formula; symmetry; system; method; estimated Stokes shift of Ce³⁺ [eV]; estimated width of each of Ce³⁺'s two emission bands at 300 K [meV]
CaSiN2; I-42d; -; an estimate of Ce³⁺'s light (PBEsol ΔSCF and a learned potential's force constants); 0.20; 180
GaMgBaLiSiN4; I41/a, No. 88; -; an estimate of Ce³⁺'s light (r2SCAN+U ΔSCF and a learned potential's force constants); 0.22; 190
tetragonal LaOF; -; -; an estimate of Ce³⁺'s light (PBEsol ΔSCF and a learned potential's force constants); 0.17; 174
Gd3Si6N11; P4bm, No. 100; -; an estimate of Ce³⁺'s light (PBEsol ΔSCF and a learned potential's force constants); 0.33; 255
Sr2LaAlO5; Ima2; -; an estimate of Ce³⁺'s light (PBEsol ΔSCF and a learned potential's force constants); 0.25; 206
AlYSrBaO5; Ima2, No. 46; -; an estimate of Ce³⁺'s light (PBEsol ΔSCF and a learned potential's force constants); 0.25; 206
CaCs2At2I2; I4/mmm, No. 139; -; an estimate of Ce³⁺'s light (PBEsol ΔSCF and a learned potential's force constants); 0.18; 163
KGd3O2NI3; C2/m; site: Gd3; an estimate of Ce³⁺'s light (PBEsol ΔSCF and a learned potential's force constants); 0.31; 242